First-principles data

Crystal; Symmetry; experiment; Theory; Result
Ruddlesden-Popper barium orthoplumbate; #139; density = 7.34 g/cm³ (tetragonal); HSE06; "theoretical Eg (direct) 3.28 eV; density ρ 7.37 g cm⁻³; energy above the convex hull of competing phases -25 meV atom⁻¹"
Cs3Cu5O4; C2/m; -; HSE06; theoretical Eg (direct) 2.49 eV
MgCdTe2; I-42d; -; r²SCAN+rVV10; theoretical Eg (direct) 2.12 eV
PtK2P2; #63; -; HSE06; theoretical Eg (direct) 1.26 eV
BiAgRb2Br6; #87; -; HSE06; theoretical Eg (direct) 3.38 eV
K2MoO2S2; C2/c; -; HSE06; theoretical Eg (direct) 3.07 eV
NbCa2N3; #12; -; PBE; theoretical Eg (direct) 1.27 eV
ZrPO3N; #46; -; HSE06; theoretical Eg (direct) 5.31 eV
WTa2K2O9; #156; -; HSE06; "theoretical Eg (direct) 3.38 eV; theoretical band gap including spin-orbit coupling 3.03 eV"
MgPoF6; #148; -; HSE06; theoretical Eg (direct) 6.73 eV
AuRb3CsI3; #221; -; HSE06; theoretical Eg (direct) 4.18 eV
GdKO2; #166; -; r²SCAN+rVV10; theoretical Eg (direct) 4.10 eV
metaboric acid; #9; -; r2SCAN; theoretical Eg (direct) 8.14 eV
CsAs4O6F; #12; -; HSE06+D3; "theoretical Eg (direct) 4.36 eV; density ρ 4.37 g cm⁻³"
beryllium silicon nitride; #26; -; HSE06; theoretical Eg (direct) 6.98 eV
Bi2LuLi3; #164; -; HSE06; "theoretical Eg (direct) 0.93 eV; density ρ 7.72 g cm⁻³; energy above the convex hull of competing phases -18 meV atom⁻¹"
Sr2GaO3Cl; P4/nmm; -; HSE06; theoretical Eg (direct) 4.75 eV
lanthanum tantalum oxynitride; #9; LaTaON2 (alloy, Imma): band gap = 2.0 eV (optical measurement); r2SCAN; theoretical Eg (direct) 1.83 eV
Ba3SiS; Pnma; -; r²SCAN+rVV10; theoretical Eg (direct) 0.81 eV
Sr2TaSbO6; C2/m; -; HSE06; theoretical Eg (direct) 2.55 eV
Cs3Sb7; #11; -; HSE06; theoretical Eg (direct) 1.37 eV
Hg3TeI4; #161; -; HSE06; theoretical Eg (direct) 2.29 eV
GaRbBr4; #88; -; HSE06; theoretical Eg (direct) 4.50 eV
CoCs2SiO5; #39; -; r2SCAN; theoretical Eg (direct) 1.38 eV
GeSbI2; P-3m1; -; HSE06; theoretical Eg (direct) 1.32 eV
PbRaBr4; #123; -; HSE06; theoretical Eg (direct) 3.67 eV
CuBi2Br3; #12; -; HSE06; theoretical Eg (direct) 1.21 eV
CaGeTe2; #166; -; r²SCAN+rVV10; theoretical Eg (direct) 1.75 eV
BaPb2I6; R-3; -; HSE06; theoretical Eg (direct) 3.74 eV
Th2ZrN3Br3; Pmmn; -; HSE06; "theoretical Eg (direct) 1.56 eV; theoretical band gap including spin-orbit coupling 1.26 eV"
TlCs2F5; #12; -; HSE06; theoretical Eg (direct) 5.05 eV
lead bromochloride; #62; -; HSE06; theoretical Eg (direct) 4.43 eV